CsKTlSb (Amm2) / r2SCAN+rVV10 / quadrupole coupling size (K) 2.38 MHz / highest NQR line (K) 1.22 MHz / field gradient Vzz (Tl) 66.8 ×10²¹ V/m² / field gradient's asymmetry (Tl) 0.21 / field gradient Vzz (Sb) 7.80 ×10²¹ V/m² / field gradient's asymmetry (Sb) 0.14
CsHIF₇ (No. 2) / r²SCAN / highest polar longitudinal frequency 2662 cm-1
strontianite (strontium carbonate) (No. 62), for T = 600 K / r²SCAN / median speed (heat carriers) 2.7 km/s
4H-carborundum (No. 186), Cᵢ–P_C complex / r²SCAN (remark: P_C–C_i(0) is lower with its parts further apart) / transition level above valence band (+1/0) 1.63 eV / transition level above valence band (0/-1) 1.92 eV
Sr₂SnSeS₃ (No. 40) / r2SCAN and r2SCAN+rVV10 (remark: signs depend on the cell's orientation) / Pockels coefficient (r42) 3.24 pm/V / Pockels coefficient (r23) 2.56 pm/V / Pockels coefficient (r13) -2.49 pm/V / Pockels coefficient (r51) -1.61 pm/V / Pockels coefficient (r33) 1.47 pm/V
MgMn₃O₇ (No. 148) / r2SCAN+U / energy above hull 33 meV/atom / density 4.19 g/cm³
P4/mmm CoPt(100)/P4₂/nmc HfO₂(001) interface, fit 2 / r2SCAN+rVV10 (remark: this method failed a lab check: work of separation) / work of separation 1.59 J/m²
La₂Rh₃AuGe₄ (No. 115) / r²SCAN / interband ε2 (3 eV) 9.1 / interband ε2 (5 eV) 7.7
La₃Sc (No. 221) / r²SCAN / formation energy 0.05 eV per atom
MgPdPt2 (P4/mmm) / r²SCAN / plasma frequency 6.14 eV / rms Fermi velocity 4.69 ×10⁵ m/s / resistivity times mean free path 6.67 ×10⁻¹⁶ Ω m² / lowest plasma frequency 5.87 eV / highest plasma frequency 6.27 eV / resistivity times mean free path along best axis 6.66 ×10⁻¹⁶ Ω m²
amorphous InGeSe (atomic ratio In:Ge:Se = 17:23:60) / r2SCAN+rVV10 (remark: a learned potential made the glass) / harmonic heat capacity (100 K) 0.212 J/(g K) / harmonic heat capacity (150 K) 0.251 J/(g K) / harmonic heat capacity (200 K) 0.269 J/(g K) / harmonic heat capacity (250 K) 0.279 J/(g K) / harmonic heat capacity (300 K) 0.285 J/(g K) / harmonic heat capacity (400 K) 0.290 J/(g K)
Sr₃B₆O₁₁F₂ (No. 4) / r²SCAN / hole mass (along b) 19 m_e / hole mass (at 4° from a) 49 m_e
Pd₃PtAu₆ (No. 11) / r²SCAN / states at Fermi level with spin-orbit coupling 0.42 per eV per atom
CsRbCuAs (No. 40) / r2SCAN+rVV10 / mean Bader basin volume (Cs) 36.9 Å³ / mean Bader basin volume (Rb) 29.4 Å³ / mean Bader basin volume (Cu) 23.8 Å³ / mean Bader basin volume (As) 38.4 Å³
Mg5AgGa2 (Pbam) / r²SCAN / nearest neighbours (Mg–Ag) 2.78 Å / nearest neighbours (Mg–Ga) 2.87 Å
LaZnN (P42/mmc) / MACE-MPA-0 (machine-learned potential) / lowest optical phonon at the zone centre (negative if imaginary) -128.7 cm⁻¹
TmWC₂ (No. 62) / r²SCAN / volume 12.6 Å³ per atom
EuAl2O(BO3)2 (R32) / r²SCAN / electrons per atom (filled shells, Eu 5d) 0.7 / band centre from the valence band top (filled shells, Eu 5d) -7.19 eV / electrons per atom (filled shells, Eu 4f) 7.0 / band centre from the valence band top (filled shells, Eu 4f) -0.04 eV / electrons per atom (filled shells, Al 3p) 0.7 / band centre from the valence band top (filled shells, Al 3p) -7.85 eV
Ti₄PAsBiSb (No. 10) / r²SCAN / volume 19.2 Å³ per atom
orthorhombic perovskite NaCoF₃, (100) face, 5.6 Å thin film / r²SCAN (remark: not the ground state) / surface electron affinity 3.46 eV
amorphous Ga2O3, In on Ga's site / HSE (remark: this method missed its lab check; a learned potential made the glass; only 3 of 6 sites gave a value) / standard deviation over sites of the vertical level above valence band (charge +1 to 0) 0.17 eV / standard deviation over sites of the vertical level above valence band (charge -1 to 0) 0.40 eV
La₅Ir₂Au₂ (No. 64) / r²SCAN / resistivity times mean free path along worst axis 29.9 ×10⁻¹⁶ Ω m²
Ca₃Zr₂O₇ (No. 63) / r²SCAN (remark: has imaginary modes; without LO-TO splitting) / highest zone-center phonon 787 cm⁻¹
TaMnFeSi (No. 216) / r2SCAN shifted to the HSE06 gap / direct absorption at 589 nm 3.6 per μm / efficiency of an ideal solar cell 0.5 μm thick by direct absorption 12.7 %
UIrSn (No. 189) / r²SCAN / largest spin moment within a sphere 2.26 μB
Mg₆AuBi₂ (No. 189) / r²SCAN / plasma frequency 3.17 eV / rms Fermi velocity 7.09 ×10⁵ m/s / resistivity times mean free path 39.3 ×10⁻¹⁶ Ω m² / lowest plasma frequency 2.11 eV / highest plasma frequency 4.61 eV / resistivity times mean free path along best axis 21.6 ×10⁻¹⁶ Ω m²
Cs5AuI4 (I4/m) / r2SCAN+rVV10 / electron effective mass 1.20 electron masses
Sc₄C₃ (No. 220) / GGA-PBEsol / volume 13.0 Å³ per atom
Au₂ZnSiS₂Se₂ (No. 5) / r²SCAN / lowest optical phonon at the zone centre (negative if imaginary) 41.29 cm⁻¹
Ca2NbO4 (Pbca) / r²SCAN / bulk modulus 137 GPa
GeS2 (P42/nmc) / r2SCAN+rVV10 / volume 22.2 Å³ per atom; vs observed: GeS2 (I-42d): volume = 22.88 Å³/atom (diffraction)
Sr2YTaO6 (P21/c), holes / HSE06 + spin-orbit coupling (remark: The holes are so heavy that they may hop rather than move in bands, which the calculation assumes) / highest power factor over relaxation time (300 K) 19 ×10¹⁰ W/(m K² s) / highest power factor over relaxation time (600 K) 22 ×10¹⁰ W/(m K² s) / highest power factor over relaxation time (900 K) 26 ×10¹⁰ W/(m K² s)